Calculated properties

| compound | symmetry | case | expt. | functional | remark | result |
|---|---|---|---|---|---|---|
| cubic Na2S(111)/hexagonal SrIn2P2(0001) | - | - | - | r2SCAN+rVV10 | - | work of interfacial separation 0.405 J/m^2; shortest interatomic distance across the interface 2.70 Å; interfacial dipole -2.64 eV |
| TlTi2Cl6 | C2/m | - | - | r2SCAN+U+rVV10 | - | effective mass of electrons 5.30 m_e |
| Ga5La3O14Sn | P321, No. 150 | - | band gap = 4.6 eV (UV-vis absorption edge) | DD-RSH-CAM with spin-orbit coupling | - | calculated band-gap energy 6.60 eV |
| ZrGa2Al3 | C2/c | (001) surface, 7.8 Å film | - | HSE12s | doubtful: it includes the strain energy of another functional's geometry | surface energy γ 0.80 J/m^2 |
| HfTaCo2Ir2Zn2 | P-4m2 | - | - | r2SCAN | - | unscreened plasma frequency 3.69 eV; rms electron group velocity at EF 5.34 ×10⁵ m/s; ρλ 20.4 ×10⁻¹⁶ Ω m²; minimum unscreened plasma frequency 3.66 eV; highest plasma frequency ωp in any direction 3.75 eV; resistivity scaling figure of merit ρλ for the best axis 20.3 ×10⁻¹⁶ Ω m² |
| Mg(0001)/HfSe2 monolayer contact | - | - | - | r2SCAN+rVV10 with HSE06 band edges | this method failed a lab check: a barrier's change between two contacts, against spectra | Schottky barrier to the conduction band 0.200 eV; Schottky barrier to the valence band 0.936 eV |
| GeLi2O3 | Cmc21, No. 36 | at T = 600 K | - | r2SCAN | - | κL along a 4.5 W/(m·K); b-direction phonon thermal conductivity kph 5.5 W/(m·K); lattice thermal conductivity κl in the c direction 7.8 W/(m·K) |
| monoclinic Co2Al9(101) on top of trigonal Ge2As2Te5(0001) | - | - | - | r2SCAN+rVV10 with HSE06 band edges | this method failed a lab check: a barrier's change between two metals on one substrate | Schottky barrier to the conduction band 0.116 eV; Schottky barrier to the valence band 0.336 eV |
| Ca3Pd8Pt | R-3m, No. 166 | - | - | TM | - | electronic density of states near the Fermi level (within about 0.4 eV) 0.614 states/eV per atom |
| CrRu3 | Pm-3m | - | - | BEEF-vdW | - | B0 281 GPa |
| AgZn2GaSe4 | I-42m | +2.4% uniaxial strain along [110], other dimensions held | - | r2SCAN+D4 | - | ΔE vs. the undeformed cell 4.212 meV per atom; uniaxial stress (+ tensile, − compressive) 2.362 GPa |
| Pt2SSe5Zr | Cm, No. 8 | - | - | HSE06+D3 | - | calculated minimum vertical band gap 1.503 eV |
| Ti2RhSi2 | P4/mbm | - | - | r2SCAN | - | EFG tensor eigenvalue Vzz for Ti -2.95 ×10²¹ V/m²; asymmetry parameter of the electric field gradient at Ti 0.45; Ti quadrupolar coupling magnitude 17.6 MHz; highest NQR transition frequency for Ti 3.70 MHz; EFG tensor eigenvalue Vzz for Rh -4.96 ×10²¹ V/m²; asymmetry parameter of the electric field gradient at Rh 0.00 |
| AsPt8Sr2 | Amm2, No. 38 | - | - | r2SCAN | - | ρλ along the worst axis 32.2 ×10⁻¹⁶ Ω m² |
| CoPtSe4 | C2/m, No. 12 | - | - | r2SCAN+rVV10 | - | interband contribution to ε2 at 3 eV 13; interband contribution to ε2 at 5 eV 5.5 |
| Pt2Sc2Sn | P4/mbm, No. 127 | - | - | r2SCAN | - | Re(ε) at 633 nm -2.4; imaginary part of the dielectric function at 633 nm 18 |
| NPV3 | Cmcm, No. 63 | - | - | r2SCAN | - | vibrational free energy at 50 K 60 meV per atom; vibrational free energy at 100 K 59 meV per atom; vibrational free energy at 200 K 50 meV per atom; vibrational free energy at 298 K 33 meV per atom; vibrational free energy at 600 K -55 meV per atom; vibrational free energy at 1000 K -229 meV per atom |
| chalcopyrite AgGaTe2 | - | +1.5% (110) biaxial strain | - | PET-OMat-S (machine-learned potential) | - | lowest optical-branch frequency at the BZ center (negative for an imaginary mode) 30.35 cm^-1 |
| IrLi3Mg2O6 | C2/m, No. 12 | - | - | HSE06 | - | calculated minimum direct energy gap 1.60 eV |
| Rb3Ce2PaS6 | C2/m | - | - | r2SCAN+rVV10 | - | Pa–S nearest-neighbor distance 2.79 Å; Ce–S nearest-neighbor distance 2.89 Å; Rb–S nearest-neighbor distance 3.30 Å |
| Ag2Ca3Sn4 | C2/m, No. 12 | - | - | r2SCAN | - | 4d-projected electron count per Ag site in the occupied bands 9.8; occupied Ag 4d band centre relative to EF -5.03 eV; 5s-projected electron count per Sn site in the occupied bands 1.6; occupied Sn 5s band centre relative to EF -7.21 eV; 5p-projected electron count per Sn site in the occupied bands 3.4; occupied Sn 5p band centre relative to EF -2.12 eV |
| AsEuFZn | P4/nmm, No. 129 | at T = 300 K | - | r2SCAN | - | phonon frequency at 50% of cumulative κ_lat (grain size 100 nm) 62 cm^-1; phonon frequency at 90% of cumulative κ_lat (grain size 100 nm) 228 cm^-1 |
| AsClTe | P3m1, No. 156 | at T = 300 K | - | r2SCAN+rVV10 | - | κL along a 3.6 W/(m·K); b-direction phonon thermal conductivity kph 3.6 W/(m·K); lattice thermal conductivity κl in the c direction 0.93 W/(m·K) |
| MgZr3N | Pmmm | - | - | HISS | without LO-TO splitting | top zone-centre optical mode 597 cm^-1 |
| Ba2CaRe2N6 | C2/m | - | - | r2SCAN | - | EFG tensor eigenvalue Vzz for Ba 7.15 ×10²¹ V/m²; asymmetry parameter of the electric field gradient at Ba 0.23; Ba quadrupolar coupling magnitude 40.8 MHz; highest NQR transition frequency for Ba 20.6 MHz; EFG tensor eigenvalue Vzz for Ca -2.49 ×10²¹ V/m²; asymmetry parameter of the electric field gradient at Ca 0.32 |
| TiIr | P4/mmm | - | - | r2SCAN | - | root-mean-square band velocity at EF 4.78 10⁵ m/s; plasma frequency along the a axis 5.61 eV; ħω_p,b 5.61 eV; plasma frequency along the c axis 7.22 eV |
| Pt4Al5Ge | Cmmm | - | - | r2SCAN | - | density 10.82 g/cc; mean NN distance 2.588 Å; cell parameter a 4.712 Å; lattice parameter b 13.56 Å; cell parameter along the c axis 4.744 Å; avg. NN distance at the Pt site (14 neighbors) 2.915 Å |
| IrO12P3Ta | P1, No. 1 | - | - | r2SCAN and HSE06 | - | highest longitudinal piezoelectric constant e 0.49 C/m2; effective d33 along the optimum direction 3.6 pC/N; maximum shear piezoelectric coefficient d 7.9 pC/N; absolute value of the hydrostatic piezoelectric charge coefficient 2.7 pC/N; max. longitudinal piezo voltage constant g 42.1 mV m/N; largest electromechanical coupling k_t² 1.9 % |
| SrAgP | P-6m2 | - | - | PBEsol | - | electronic density of states near the Fermi level (within about 0.2 eV) 0.203 states/eV per atom; mean Fermi velocity ⟨vF⟩ 3.604 10⁵ m/s; VRH shear modulus G 35.90 GPa; Young's modulus (Voigt–Reuss–Hill average) 90.70 GPa; C11 140.7 GPa; C12 59.48 GPa |
| F2TeTh | Pmmn, No. 59 | [001] axis strained uniaxially by -0.8% | - | r2SCAN | - | lowest optical-branch frequency at the BZ center (negative for an imaginary mode) 65.50 cm^-1 |
| Ba3NaNbS6 | R-3c, No. 167 | - | - | r2SCAN+rVV10 | - | EFG tensor eigenvalue Vzz for Na -0.79 ×10²¹ V/m²; asymmetry parameter of the electric field gradient at Na 0.00; Na quadrupolar coupling magnitude 1.99 MHz; highest NQR transition frequency for Na 0.994 MHz; EFG tensor eigenvalue Vzz for Ba -7.06 ×10²¹ V/m²; asymmetry parameter of the electric field gradient at Ba 0.56 |
| Au3RbSi | R3m, No. 160 | - | - | PBEsol | - | lowest optical-branch frequency at the BZ center (negative for an imaginary mode) 37.84 cm^-1 |